DFT results

tetragonal ordered Hf0.25Zr0.25Ti0.5N in P4/mmm was studied in PET-OMat-S (machine-learned potential), where its Hill shear modulus equals 137.9 GPa, its Young's modulus E in the Hill approximation equals 351.1 GPa, its C11 equals 433.7 GPa, its C12 equals 204.7 GPa, its C13 equals 131.2 GPa and its C33 equals 518.9 GPa.

Within PBE, BiVO4 in Ama2 is found to have a volumetric mass density of 5.82 g/cm³, an energy relative to competing phases of 83 meV atom⁻¹ and an energy of cohesion of 5.30 eV atom⁻¹. Experiment gives BiVO4 (pucherite, Pbcn) a density of 6.57 g/cm³.

Within HSE06, Sr2MgMoO6 in I4/m is found to have a ΔH_f of -2.67 eV atom⁻¹.

Within PBEsol, hcp Y in P63/mmc (biaxially strained by +0.75% in the (11-20) plane) is found to have an electronic DOS in a window of about ±0.2 eV centered on the Fermi energy of 1.976 states/eV per atom, a mean Fermi speed of 2.548 10⁵ m/s, an orientationally averaged unscreened plasma frequency of 4.046 eV, a direction-averaged ρλ of 10.10 10⁻¹⁶ Ω m², an energy relative to the unstrained structure of 0.944 meV atom⁻¹ and a mean in-plane normal stress in the tension-positive convention of 0.662 GPa.

Co2Ge3Se3 in R-3 was studied in r2SCAN+rVV10, where its volumetric mass density equals 6.74 g/cm³, its energy relative to competing phases equals -77 meV atom⁻¹ and its energy of cohesion equals 4.12 eV atom⁻¹. When CoGe1.5Se1.5 (alloy, rhombohedral, R-3) is measured, the density is 6.643 g/cm³ (X-ray density).

Within G0W0@r2SCAN, trigonal Si2PF11 in P3m1 is found to have a theoretical E_g,dir − E_g (G0W0, no excitonic effects) of 0.49 eV.

Within r2SCAN+rVV10, orthorhombic Cu3RbO4 in Cmmm is found to have a highest magnetic moment on any atom of 0.30 μ_B, a J_s of 0.00 T and an unsigned degree of spin polarisation at E_F of 0.0 %.

ZrZnAl2 in P4/mmm was studied in r2SCAN, harmonic, where its r2SCAN frequency of the lowest optical mode at Γ (negative values denote imaginary frequencies) equals 138 1/cm, its r2SCAN maximum zone-center phonon frequency without the nonanalytic correction equals 335 1/cm, its minimum r2SCAN phonon frequency at cell-doubling zone-boundary points (negative if imaginary) equals 104 1/cm, its largest-magnitude imaginary frequency in the r2SCAN phonon spectrum (shown as negative, 0 if none) equals 0 1/cm, its max. phonon freq. (r2SCAN) equals 363 1/cm and its ⟨ω_ph⟩ (r2SCAN) equals 215 1/cm.

Within PBEsol, cubic WK2Cl6 in Fm-3m is found to have a polycrystalline Poisson's ratio ν (Hill average) of 0.289, an aggregate compressional wave velocity V_P of 2.868 km/s, a polycrystalline transverse sound velocity of 1.561 km/s and a Debye temperature (elastic) of 176.8 K.

sulvanite VCu3S4 in P-43m was studied in r2SCAN+rVV10, where its volumetric mass density equals 4.04 g/cm³, its energy relative to competing phases equals -98 meV atom⁻¹ and its energy of cohesion equals 4.40 eV atom⁻¹. Experiment gives it a density of 4 g/cm³ (sulvanite, specific gravity, natural mineral).

Within rev-vdW-DF2, an isolated sheet of alpha-TiCl3 in R-3 (N = 2 layers) is found to have a cleavage energy of 0.24 J/m².

Within PBEsol, tetragonal RuNb4Sb4 in I4/m is found to have a magnetization M of 0.00 μB/atom.

Within r2SCAN, orthorhombic Mn2NiYO6 in Immm is found to have a ΔH_f of -2.32 eV atom⁻¹.

Within HSE06@PBE, an isolated sheet of GaSe (parallel-stacked bilayer, Se on top of Ga) is found to have a theoretical min. direct gap of 2.279 eV.

Tl2Ni3S4 in Fmmm was studied in r2SCAN, where its static k value equals 26.2.

trigonal Co2H in P-3m1 (transition: Curie) was studied in r2SCAN linear response, Monte Carlo, where its Curie point from linear-response theory equals 1847 K.

rhombohedral AgFeC2O6 in R-3 was studied in r2SCAN, where its volumetric mass density equals 4.37 g/cm³ and its energy of cohesion equals 5.29 eV atom⁻¹.

Within WC, cubic NiHfGe in F-43m (biaxially strained by -1.2% in the (001) plane) is found to have a theoretical band gap E_g of 0.56 eV.

Within r2SCAN, KLaTi2O6 in Amm2 is found to have an energy relative to competing phases of -20 meV atom⁻¹.

Within r2SCAN, CdSO4 in P3121 is found to have an average volume per atom of 12.3 Å³/atom. Experiment gives CdSO4 (Pmn21) a volume of 12.12 Å³/atom (diffraction).

monoclinic BePbSiO4 in Cc was studied in at 0 K, PBEsol, where its largest linear electro-optic coefficient at constant strain equals 9.92 pm/V, its largest product of refractive index cubed and clamped Pockels coefficient equals 78.5 pm/V and its largest clamped electro-optic figure of merit n³r/ε with ε along the field equals 3.35 pm/V.

Within PBEsol, zincblende ZnO (under uniaxial strain of +1% in the [001] direction) is found to have a volumetric mass density of 5.729 g/cm³, an average nearest-neighbor distance ⟨d_NN⟩ of 1.971 Å, a min. Zn–1NN distance of 1.971 Å, a first-shell Zn bond distance (max.) of 1.971 Å and an average lateral strain of -0.437 %. When unstrained ZnO (zincite, P63mc) is measured, the density is 5.66 g/cm³ (293 K).

rocksalt CdTe was studied in LDA, where its average volume per atom equals 26.6 Å³/atom. When CdTe (F-43m) is measured, the volume is 34.01 Å³/atom (diffraction).

cubic W3In in Fm-3m was studied in PBEsol (remark: doubtful: the cell and its end members may not have kept one structure), where its ΔE_mix vs. Im-3m W and Im-3m In equals 567.7 meV atom⁻¹.

the magnesium defect in Al8Ga28N36 was studied in HSE06 configuration-coordinate curves (equal parabolas), with PBE+U band edges corrected to HSE06, where its hole capture barrier ΔE_b equals 0.0205 eV.

Tl2TiBr6 in P4/mnc was studied in HSE06, where its theoretical band gap E_g equals 2.36 eV.

Within r2SCAN, orthorhombic IrTaSi in Pnma is found to have an average volume per atom of 14.7 Å³/atom. In experiments on it, the volume is 14.64 Å³/atom (diffraction).

trigonal BiMgBaH in P3m1 was studied in HSE06, where its theoretical band gap E_g equals 2.01 eV.

cubic AuLi3 in Fm-3m (under uniaxial strain of +1.5% in the [001] direction) was studied in r2SCAN, where its uniaxial stress (+ tensile, − compressive) equals 0.119 GPa.

Within PBE, monoclinic PdK2O3 in C2/m is found to have a volumetric mass density of 4.41 g/cm³, an energy relative to competing phases of 114 meV atom⁻¹ and an energy of cohesion of 3.35 eV atom⁻¹. Experiment gives PdK2O3 (orthorhombic) a density of 3.6 g/cm³ (single crystal, X-ray density, X-ray diffraction).

Within r2SCAN+rVV10, Ag2InS2I in I-4m2 is found to have a magnetization M of 0.00 μB/atom.

Within HSEsol, MgGa2Se4 in I-4 is found to have a ΔH_f of -0.92 eV atom⁻¹.